Calculated properties

According to r²SCAN+U, tetragonal CoBa2Si2O7(101) surface (space group #113) (terminated by O (out of SiO3) over Ba, SiO2 (out of SiO3) and Co, from the bulk band edges) has a VBM depth below vacuum of 4.68 eV.

According to r2SCAN, the (100) surface of orthorhombic potassium strontium hexanitrocuprate(II) (space group #69) (terminated by N over K2O4, from the bulk band edges) has a VBM depth below vacuum of 4.92 eV.

According to PBEsol, aluminum arsenide(110) surface (8.0-Å-thick slab) has a VBM depth below vacuum of 5.40 eV. As measured, AlAs (F-43m) has a surface ionisation energy of 6 eV.

According to r2SCAN, arsenopyrite-type RuSbS(100) surface (terminated by S over Ru, from the bulk band edges) has a VBM depth below vacuum of 5.17 eV.

At the HSE06 level, the (110) surface of CdIn2GeAs4 (space group I-42m) (ending in CdGeAs2 over As, from the bulk band edges) shows a VBM depth below vacuum of 5.26 eV.

According to HSE06, cubic Al3InSb4(110) surface (space group #215) (terminated by InAlSb2 over Al2Sb2, from the bulk band edges) has a VBM depth below vacuum of 5.11 eV.

At the r2SCAN level, monoclinic dibismuth trimolybdenum dodecaoxide(010) surface (space group #14) (terminated by O over 5 O, from the bulk band edges) shows a VBM depth below vacuum of 7.61 eV.

According to HSE06, orthorhombic barium tetratitanate(012) surface (space group #59) (terminated by O over Ba (out of BaTi2O), TiO3, Ti, O, O, O, O, Ti2O (out of BaTi2O) and O, from the bulk band edges) has a VBM depth below vacuum of 7.29 eV.

According to r²SCAN+rVV10, the (100) surface of InGa7Sb8 (space group F-43m) (ending in half a plane of Ga over 4 Sb, from the bulk band edges) has a VBM depth below vacuum of 4.44 eV.

According to HSE06, monoclinic copper(II) iodate(100) surface (space group #11) (terminated by O over I and 4 O, from the bulk band edges) has a VBM depth below vacuum of 8.35 eV.

According to r²SCAN+rVV10, monoclinic tin(II) iodide(100) surface (space group #12) (terminated by I over I and Sn, from the bulk band edges) has a VBM depth below vacuum of 5.73 eV. Experimentally, SnI2 (C2/m) has a surface ionisation energy of 5.64 eV (film, UPS).

According to r2SCAN, the (001) surface of orthorhombic CaTiO3 (space group Pnma) has a VBM depth below vacuum of 6.41 eV.

At the r²SCAN+rVV10 level, rhombohedral Na2HfO6H6(10-11) surface (space group #148) (terminated by H over O and Na, from the bulk band edges) shows a VBM depth below vacuum of 5.35 eV.

At the r²SCAN+U level, the (100) surface of ZnNiP4O12 (space group C2/c) (ending in O over O and O, from the bulk band edges) shows a VBM depth below vacuum of 9.16 eV.

According to HSE06, the (11-3) surface of ZnBeSe2 (space group Cm) (ending in Se over ZnBeSe, from the bulk band edges) has a VBM depth below vacuum of 6.34 eV.

According to HSE06, γ-indium(III) selenide(11-20) surface (terminated by Se over Se and In6Se6, from the bulk band edges) has a VBM depth below vacuum of 6.41 eV.

At the r2SCAN level, orthorhombic Fe2GeO5(001) surface (space group #63) (14.2-Å-thick slab) shows a VBM depth below vacuum of 6.46 eV.

According to HSE06, the (311) surface of AlMoO4 (space group Cmmm) (ending in O over O and AlMo, from the bulk band edges) has a VBM depth below vacuum of 7.49 eV.

According to HSE06, monoclinic Sn3Zn3Cu6Se4S8(010) surface (space group #8) (terminated by Cu4S4 (out of Cu6S6) over Zn3Sn3Se4S2, from the bulk band edges) has a VBM depth below vacuum of 5.81 eV.

At the r²SCAN+rVV10 level, the (100) surface of As2Se2S (space group C2/m) shows a VBM depth below vacuum of 5.40 eV.

According to r2SCAN, rhombohedral InCdPS(11-20) surface (space group #160) has a VBM depth below vacuum of 5.76 eV.

At the r²SCAN+rVV10 level, the (001) surface of SrAu2F12 (space group P-4m2) (ending in F over AuF4, from the bulk band edges) shows a VBM depth below vacuum of 10.15 eV.

According to HSE06, the (110) surface of Fr2Se (space group Fm-3m) (14.9 Å film) has a VBM depth below vacuum of 3.45 eV.

According to r²SCAN+U, monoclinic CrSrP2O7(011) surface (space group #14) (terminated by Sr over half a layer of O, Cr and O, from the bulk band edges) has a VBM depth below vacuum of 3.77 eV.